SrPdO3 [C2/m], +1% biaxial strain in the (010) plane by PBEsol -> average volume per atom 13.5 Å³/atom
C26H32N2O13 [C2] by r2SCAN+rVV10 -> average volume per atom 9.2 Å³/atom
SrFe2Se6 [P-31m], at 1 GPa by PET-OMat-S (machine-learned potential) -> average volume per atom 22.2 Å³/atom
NaSrAlF6 [Pna21] by r²SCAN -> average volume per atom 12.5 Å³/atom [expt.: volume = 12.72 Å³/atom (diffraction)]
TiWO4 [C2/m] by r2SCAN+rVV10 -> average volume per atom 10.6 Å³/atom
C2H6MnO6 [P21/c] by r2SCAN+U+rVV10 -> average volume per atom 9.7 Å³/atom [expt.: volume = 10.10 Å³/atom (diffraction)]
ScHf2NbN4 [Cmmm] by r²SCAN -> average volume per atom 11.3 Å³/atom
tetradymite-type Sb2SeTe2 by r2SCAN+D3(BJ) -> average volume per atom 30.9 Å³/atom [expt.: volume = 30.32 Å³/atom (302 K, diffraction)]
chalcopyrite ZnSnAs2 by HSE06 -> average volume per atom 25.5 Å³/atom [expt.: volume = 25.04 Å³/atom (diffraction)]
NiPtO4 [Cmmm] by r2SCAN+U -> average volume per atom 10.4 Å³/atom
AgCuF3 [P4/mmm] by r2SCAN+U -> average volume per atom 12.6 Å³/atom
Ge5Si3 [P-43m] by GFN1-xTB (tight binding) -> average volume per atom 23.4 Å³/atom
LaHfCo6B4 [Pmmm] by r²SCAN -> average volume per atom 10.8 Å³/atom
Sr2(O2)F2 [C2/m] by HSE06+D3 -> average volume per atom 15.1 Å³/atom
CuRhS2 [P3m1] by r²SCAN -> average volume per atom 16.2 Å³/atom
In9Ga2Bi [P4/mmm] by r²SCAN -> average volume per atom 25.6 Å³/atom
Ba6In2N [Fm-3m] by r²SCAN -> average volume per atom 40.3 Å³/atom
V2W4Mo [P1] by r²SCAN -> average volume per atom 15.1 Å³/atom
Ni3CuAl4 [P2/m] by PBEsol -> average volume per atom 12.2 Å³/atom
CsKIn2Pb2 [P4mm] by PBEsol -> average volume per atom 37.0 Å³/atom
RaIn2F8 [C2/m] by r²SCAN -> average volume per atom 13.3 Å³/atom
Cd5OTe4 [I-4m2] by MACE-MPA-0 (machine-learned potential) -> average volume per atom 31.3 Å³/atom
La3Pd3Ag [C2/m] by r²SCAN -> average volume per atom 24.8 Å³/atom
Li6NiH8 [Fm-3m] by r²SCAN -> average volume per atom 8.1 Å³/atom